DFT results

Formula & Symmetry & Case & lab value & Theory & Remark & Result \\
\hline
marcasite FeS2 & Pnnm & absolute temperature 600 K & - & r2SCAN meta-GGA & - & frequency below which heat is carried (50%) 191 cm-1; frequency below which heat is carried (90%) 297 cm-1 \\
rhombohedral MgHg4S4Se & R3m & ε_biax = +0.8% in the (0001) plane & - & DFT (PBEsol) & - & lowest optical phonon at the zone centre (negative if imaginary) 19.15 cm⁻¹ \\
tetragonal Ni5Ga4Al & P4/mmm & - & - & r2SCAN meta-GGA & metallic, and in good metals electrons carry most of the heat & bulk over shear modulus 3.12; longitudinal sound speed 5.50 km/s; transverse sound speed 2.61 km/s; mean sound speed 2.94 km/s; Debye temperature 383 K; minimum lattice thermal conductivity 1.1 W/(m K) \\
monoclinic Mn2ZnGa2 & C2/m & - & - & r2SCAN meta-GGA & - & bulk modulus 72 GPa \\
half-Heusler VCoGe & - & - & - & r2SCAN meta-GGA & - & bulk modulus 194 GPa \\
Pd2AuCu2 & - & (001) film, about 9 Å thick ({110} on the underlying tetragonal axes), with Zn for the outermost Pd & - & r2SCAN meta-GGA & - & work function 4.17 eV \\
chalcopyrite AgAlTe2(110)/orthorhombic Zn2SnO4(010) [spinel (110)] & - & - & - & r2SCAN+rVV10 with HSE06 band edges & - & valence offset (film less substrate) 2.02 eV; conduction offset (film less substrate) 1.17 eV \\
orthorhombic Ti5Ir & Cmmm & - & - & r2SCAN meta-GGA & - & formation energy -0.36 eV per atom \\
beta-USi2 & P6/mmm & +1% biaxial strain in the (10-10) plane & - & MS-B86bl & - & net magnetic moment 0.60 μB per atom \\
CrB-type YSi & Cmcm & (010) surface & - & RPBE & - & adsorption energy of N by RPBE -0.62 eV \\
C14H15BrO & P21 & - & - & r2SCAN+rVV10 & - & electron mass (at 20° from [10−1]) 5.5 m_e; electron mass (at 19° from [101]) 8.9 m_e \\
Cu2HgSiSe3S & Cm & holes & - & r2SCAN with spin–orbit coupling & The undoped crystal's own electrons and holes change the coefficient by 10 μV/K or more up to 10¹⁹ per cm³ at 600 K and up to 10²⁰ at 900 K, and the second set's often at heavier doping and lower temperature too. Those values, of which some even have their sign reversed, hang on the gap, and on giving electrons and holes the same relaxation time. r2SCAN usually makes a gap too narrow. HSE06 gives these bands a gap of 1.05 eV & highest power factor over relaxation time (with a coefficient of at least 100 microvolt per K, 300 K) 16 ×10¹⁰ W/(m K² s) \\
karrooite (MgTi2O5) & Cmcm & - & band gap 3.6 eV (298 K) & DD-RSH-CAM+SOC & - & theoretical band gap 5.97 eV \\
rhombohedral Ta12Al8C3P & R32 & spin-paired calculation & - & r2SCAN meta-GGA & - & formation energy -0.50 eV per atom \\
tetragonal Tl6SI4 & P4/mnc & - & formation enthalpy -595.1 kJ/mol, or -0.5607 eV/atom (298 K, EMF) & r2SCAN+rVV10 & - & energy above hull 0.0 meV/atom; cohesive energy 2.74 eV/atom; density 7.31 g/cm³; formation energy with spin-orbit coupling -0.571 eV/atom \\
Al20.5Si13.8B7.5O35.5N22.7 glass & - & - & - & r2SCAN with HSE06's shift & a learned potential made the glass & theoretical Tauc gap 5.302 eV; refractive index at 633 nm 1.775 \\
monoclinic Cu2CoSiO5 & C2/m & - & - & r2SCAN+U & - & distance to the next valence band of its spin 0.06 eV \\
triclinic KZn2(HPO4)(PO4) & P-1 & - & - & r2SCAN meta-GGA & - & volume 14.3 Å³ per atom \\
monolayer WS2 on ZrTe2 & - & - & - & r2SCAN+rVV10 & - & unrelaxed work of separation 0.265 J/m²; spacing 3.518 Å; work function of the contact 5.034 eV; change of vacuum level on adding the sheet -0.035 eV \\
Hf2ZrIrCu2Al3 & Amm2 & - & - & r2SCAN meta-GGA & - & plasma frequency 3.09 eV; rms Fermi velocity 3.04 ×10⁵ m/s; resistivity times mean free path 17.1 ×10⁻¹⁶ Ω m²; lowest plasma frequency 2.60 eV; highest plasma frequency 3.85 eV; resistivity times mean free path along best axis 12.4 ×10⁻¹⁶ Ω m² \\
orthorhombic YMgFe & Cmcm & - & - & r2SCAN meta-GGA & - & formation energy 0.04 eV per atom \\
rhombohedral Y3Ni2 & R-3 & - & - & r2SCAN meta-GGA & - & interband ε2 (0.5 eV) 78; interband ε2 (0.75 eV) 50; interband ε2 (1 eV) 40; interband ε2 (1.25 eV) 29; interband ε2 (1.5 eV) 27; interband ε2 (2 eV) 20 \\
MgCuGa & P-62m & - & - & r2SCAN meta-GGA & - & unscreened plasma energy of free electrons 6.21 eV; least unscreened plasma energy over polarisations 5.77 eV; lowest plasmon 13.65 eV; plasmonic quality −ε1/ε2 at 633 nm 0.41; sunlight absorbed by an opaque piece 26 %; daylight through a 10 nm film 17 % \\
tetragonal TiV5Ga2 & P-4m2 & - & - & r2SCAN meta-GGA & - & unscreened plasma energy of free electrons 2.33 eV; lowest plasmon 18.36 eV; sunlight absorbed by an opaque piece 41 %; daylight through a 10 nm film 17 %; mean interband ε2 from 800 to 2500 nm 45 \\
HfTaNbC3 & I4mm & - & - & SevenNet-l3i5 (machine-learned potential) & - & elastic constant C44 130.4 GPa; Poisson's ratio (Hill average) 0.254; longitudinal speed of sound in a polycrystal 6.581 km/s; transverse speed of sound in a polycrystal 3.779 km/s; elastic Debye temperature 549.5 K \\
tetragonal Li16BaLa7Al7SiO32 & I-4 & - & - & an estimate of Ce³⁺'s light (PBEsol ΔSCF and a learned potential's force constants) & - & estimated Stokes shift of Ce³⁺ 0.20 eV; estimated width of each of Ce³⁺'s two emission bands at 300 K 186 meV \\
tetragonal NiAl5 & P4/mmm & - & - & r2SCAN meta-GGA & - & states at the Fermi level per eV per atom of its element (Ni 3d) 0.37; states at the Fermi level per eV per atom of its element (Al 3p) 0.21 \\
orthorhombic Ca2Ga2O5 & Ima2 & n-type carriers & - & HSE06 with spin–orbit coupling & - & Seebeck coefficient at 300 K (doping 1e+18 per cm³) -353 μV/K; Seebeck coefficient at 300 K (doping 1e+19 per cm³) -168 μV/K; Seebeck coefficient at 300 K (doping 1e+20 per cm³) -47 μV/K \\
orthorhombic Ba4Rh & Cmce & - & - & r2SCAN+rVV10 & - & mean Bader charge (Ba) 0.50 e; mean Bader charge (Rh) -2.00 e \\
trigonal Ba2(BO3)Br & P-3m1 & vacancy on the Br sublattice (V(Br)) & - & r2SCAN with HSE06 band edges & - & transition level above valence band (+1/0) 3.13 eV; transition level below conduction band (+1/0) 1.76 eV; transition level above valence band (0/-1) 4.36 eV; transition level below conduction band (0/-1) 0.52 eV \\
Sc4Ir3Al16 & P4/mmm & - & - & r2SCAN meta-GGA & - & colour CIELAB (L*) 79; colour CIELAB (a*) 0.00; colour CIELAB (b*) 3; colour CIELAB (C*) 3 \\
tetragonal ScCo4B4 & P4_2/nmc & - & - & r2SCAN meta-GGA & - & mean Bader charge (Sc) 1.70 e; mean Bader charge (Co) -0.03 e; mean Bader charge (B) -0.39 e \\